Computed values

crystal & symmetry & system & functional & remark & calculated band gap [eV] & measured \\
\hline
lanthanum nickel copper antimonide (La₂Ni₄CuSb₃) & P-4m2, no. 115 & - & DFT-r2SCAN & - & 0.0 & - \\
Rb₃K(BF₄)₄ & P-4m2, no. 115 & - & DFT-HSE06 & - & 10.2 & - \\
ordered Rb₀.₅Na₁.₅Te & P-3m1, no. 164 & on the lattice of RbAg3Te2 & DFT-HSE06 & - & 1.8 & - \\
α-lithium amidoborane (LiBNH₅) & - & - & DFT-HSE06 & - & 5.7 & - \\
Ta₂CuPdAl₂ intermetallic & C2/m, no. 12 & - & DFT-HSE06 & - & 0.0 & - \\
PdF2-type MgF₂ & - & at 8 GPa & DFT-HSE06 & - & 9.9 & MgF2 (P42/mnm) at ambient pressure: band gap = 12.4 eV (reflectance) \\
Os3Al2Si3 & P-1 & - & DFT-r2SCAN & - & 0.7 & - \\
cobalt palladium arsenide (CoPd₅As) & P4/mmm, no. 123 & - & DFT-HSE06 & - & 0.0 & - \\
gold strontium tin chloride (Au₂SrSnCl₆) & R-3, no. 148 & - & r²SCAN+D3(BJ) & - & 2.6 & - \\
CoNi₂Al intermetallic & P4/mmm, no. 123 & - & WC & - & 0.0 & - \\
Rb₂₁Ge₅O₄ & I-4, no. 82 & - & DFT-PBEsol & - & 0.0 & - \\
PrErCu₂O₂S₂ & P4mm, no. 99 & - & DFT-HSE06 & 4f levels left out & 2.6 & - \\
Cs₂Sb₄S₇ & C2/c, no. 15 & - & DFT-HSE06 & - & 2.3 & - \\
nickel aluminum gallium arsenide (Ni₁₀AlGaAs₂) & I4/mmm, no. 139 & - & DFT-HSE06 & - & 0.0 & - \\
barium praseodymium neptunium oxide (BaPrNpO₆) & P-31c, no. 163 & - & DFT-HSE06 & 4f levels left out & 3.2 & - \\
ScSeCl & P4₂/mmc, no. 131 & - & DFT-HSE06 & - & 2.1 & - \\
Na4SnTe4 & P212121 & - & DFT-HSE06 & - & 1.7 & - \\
CdTe & Pa-3 & - & r²SCAN+rVV10 & - & 0.6 & CdTe (zincblende, F-43m): band gap = 1.4 eV \\
alpha-LiNH₂ & - & - & GW (G₀W₀@r²SCAN) & - & 6.6 & - \\
GeS₂ & P4₂/nmc, no. 137 & - & r²SCAN+D3(BJ) & - & 1.6 & GeS2 (amorphous, glass): optical gap = 3.2 eV (approximate) \\
aluminum germanide (Al₆Ge₅) & R-3c, no. 167 & - & GW (G₀W₀@r²SCAN) & - & 0.9 & - \\
Ta₂NbFe₈Ga intermetallic & P3m1, no. 156 & - & DFT-r2SCAN & - & 0.0 & - \\
M-fergusonite DyTaO₄ & - & - & DFT-r2SCAN & 4f levels left out & 4.6 & - \\
Li₂In₂SiS₆ & Cc, no. 9 & on the r2SCAN structure & G₀W₀@HSE06 & - & 4.1 & band gap = 3.61 eV (powder) \\
CrGeF4 & C2/c & at 3 GPa & DFT-HSE06 & - & 3.0 & - \\
nickel telluride (NiTe) & - & nanosheet, two layers, turned 180°, Te over Ni & r²SCAN+D3(BJ) & - & 0.0 & - \\
zirconium tin oxide (Zr₃SnO₈) & P-43m, no. 215 & - & DFT-r2SCAN & - & 4.6 & - \\
Ta₃NbMo₃Pt intermetallic & Pmmm, no. 47 & - & DFT-PBEsol & - & 0.0 & - \\
GaAlSTeSe & P1 & - & PBEsol+D3 & - & 1.7 & - \\
BaCaLa₂Rh intermetallic & P4/mmm, no. 123 & - & mBEEF & - & 0.0 & - \\
rubidium cesium indium selenide (RbCsIn₂Se₄) & P-6m2, no. 187 & - & TM & - & 1.4 & - \\
Pb₂CdGeTe₄ & R-3m, no. 166 & - & r²SCAN+rVV10 & - & 0.5 & - \\